First-principles data

NiAs-type CoSb by PBEsol+DMFT -> coefficient of the T-linear term in the electronic heat capacity 3.874 mJ/(mol K²)
L12 Ni3Sn [Pm-3m] by PBEsol+DMFT -> coefficient of the T-linear term in the electronic heat capacity 9.140 mJ/(mol K²) [expt.: Ni3Sn (P63/mmc): Sommerfeld coefficient = 9 mJ/(mol K²) (from the heat capacity, on a polycrystal)]
titanium copper gallium nitride (Ti₄CuGaN₂) [P6̄m2] by PBEsol+DMFT -> coefficient of the T-linear term in the electronic heat capacity 13.896 mJ/(mol K²)
nickel phosphide (Ni₃P₂) [P4̄m2], at the lattice parameters of Rh₃P₂ by PBEsol+DMFT -> coefficient of the T-linear term in the electronic heat capacity 10.840 mJ/(mol K²)
Sr3Ni [P6322], on the lattice of Sr3Pt by PBEsol+DMFT -> coefficient of the T-linear term in the electronic heat capacity 1.920 mJ/(mol K²)
titanium hafnium tantalum germanide (TiHfTaGe₆) [P2] by PBEsol+DMFT -> coefficient of the T-linear term in the electronic heat capacity 6.606 mJ/(mol K²)
perovskite CaCrO₃ by PBEsol+DMFT (remark: not the ground state) -> coefficient of the T-linear term in the electronic heat capacity 39.280 mJ/(mol K²)
Zr-Pd-In compound Zr₃Pd₂In [P4/mmm], (110) surface, 4.4-Å-thick slab by PBEsol+DMFT -> coefficient of the T-linear term in the electronic heat capacity 30.936 mJ/(mol K²)
Ta-Co-Al compound TaCo₂Al [Fm3̄m] by PBEsol+DMFT -> coefficient of the T-linear term in the electronic heat capacity 19.448 mJ/(mol K²)
Co-Ni compound CoNi₄ [R3̄m] by PBEsol+DMFT -> coefficient of the T-linear term in the electronic heat capacity 86.00 mJ/(mol K²)
iron palladium platinum telluride (Fe₂PdPtTe₈) [C2/m] by PBEsol+DMFT -> coefficient of the T-linear term in the electronic heat capacity 41.26 mJ/(mol K²)
Ti-Ni-Pt compound TiNi₂Pt [P4/mmm] by PBEsol+DMFT -> coefficient of the T-linear term in the electronic heat capacity 2.416 mJ/(mol K²)
Pd2Au7 [P-31m] by PBEsol+DMFT -> coefficient of the T-linear term in the electronic heat capacity 6.273 mJ/(mol K²)
Ir-Pd-Zn-Sn compound IrPdZnSn [I4̄m2] by PBEsol+DMFT -> coefficient of the T-linear term in the electronic heat capacity 3.164 mJ/(mol K²)
Nb2GeSe2 [R-3m], -3.6% uniaxial strain along [1-100] by PBEsol+DMFT -> coefficient of the T-linear term in the electronic heat capacity 7.305 mJ/(mol K²)
(112̄0)-oriented BaPdSbO₆ surface [P312], 5.3-Å-thick slab by PBEsol+DMFT -> coefficient of the T-linear term in the electronic heat capacity 11.727 mJ/(mol K²)
Ti2CoPd2Si4 [P-3m1], +1.6% uniaxial strain along [11-20], other dimensions held by PBEsol+DMFT -> coefficient of the T-linear term in the electronic heat capacity 19.539 mJ/(mol K²)
tantalum vanadium chromium carbide (Ta₈VCrC₈) [P4/m] by PBEsol+DMFT -> coefficient of the T-linear term in the electronic heat capacity 47.34 mJ/(mol K²)
Mg-Ni-Ga compound Mg₂Ni₂Ga₃ [C2/m] by PBEsol+DMFT -> coefficient of the T-linear term in the electronic heat capacity 5.152 mJ/(mol K²)
NbAg2 [Immm] by PBEsol+DMFT -> coefficient of the T-linear term in the electronic heat capacity 4.893 mJ/(mol K²)
W-Pt-Ni compound WPt₂Ni [I4/mmm] by PBEsol+DMFT -> coefficient of the T-linear term in the electronic heat capacity 6.632 mJ/(mol K²)
nickel germanide (NiGe) [P4/nmm], (001) surface, 4.8-Å-thick slab by PBEsol+DMFT -> coefficient of the T-linear term in the electronic heat capacity 1.422 mJ/(mol K²)
Ru-Pt compound RuPt₂ [I4/mmm] by PBEsol+DMFT -> coefficient of the T-linear term in the electronic heat capacity 11.316 mJ/(mol K²)
NbAl6 [C2/m], +1.6% uniaxial strain along [001] by PBEsol+DMFT -> coefficient of the T-linear term in the electronic heat capacity 8.162 mJ/(mol K²)